Computed values

formula & space group & case & functional & result & experiment \\
\hline
GaHTe & Cm & - & r2SCAN+rVV10 & mh* (5° from c) 1.6 m_e; hole effective mass along [010] 2.2 m_e; m* of holes at 5° from the normal to (100) 2.3 m_e & - \\
CoZrSi & Pnma & - & optPBE-vdW & atomic volume 15.0 Å³/atom & - \\
calcium metatantalate & Pnma & - & r2SCAN+D4 & unit-cell parameter a 11.073 angstrom; unit cell dimension b 7.491 angstrom; unit cell dimension c 5.347 angstrom & a = 11.068, b = 7.505, c = 5.378 Å (diffraction, on the paper's own axes) \\
Bi3SbS6 & P2_1/m & - & DFT-HSE06 & calculated minimum vertical gap between the valence and conduction bands 1.63 eV & - \\
bismuth diselenide & C2/m & - & r2SCAN+rVV10 & phonon cutoff frequency 244 cm-1; mean vibrational frequency 109 cm-1; Debye characteristic temperature from the first moment of the phonon spectrum 210 K; widest phononic band gap 44 cm-1; ZPE 20.3 meV atom⁻¹; specific isochoric heat capacity cv at T = 298 K 0.198 kJ/(kg K) & - \\
SnAsN & P21/c & - & r2SCAN+rVV10 & Sn 5s orbital occupancy per atom 1.6; occupied Sn 5s band center relative to the Fermi level -6.82 eV; Sn 5p orbital occupancy per atom 2.0; occupied Sn 5p band center relative to the Fermi level -3.83 eV; As 4s orbital occupancy per atom 1.7; occupied As 4s band center relative to the Fermi level -10.50 eV & - \\
Co5B16 & Pmma & at 300 K & DFT-r2SCAN & frequency at 50% cumulative lattice thermal conductivity for 100 nm grains 142 cm-1; frequency at 90% cumulative lattice thermal conductivity for 100 nm grains 417 cm-1 & - \\
HfCu3Te3I & R3m & temperature: 300 & r2SCAN+rVV10 & maximum directional lattice thermal conductivity at 300 K from the Boltzmann transport equation with r2SCAN 1.38 W/m·K; average lattice thermal conductivity κL at 300 K without isotope scattering (Boltzmann transport equation, r2SCAN) 1.03 W/m·K; proportion of heat-carrying phonon scattering due to four-phonon interactions in an r2SCAN BTE calculation at 300 K 14.6 %; phonon mean free path at 50% cumulative lattice thermal conductivity at 300 K (BTE, r2SCAN) 22.6 nm; lattice contribution to the thermal conductivity along a at 300 K (Boltzmann transport, r2SCAN functional) 0.86 W/m·K; lattice thermal conductivity along the b axis at 300 K (BTE, r2SCAN) 0.86 W/m·K & - \\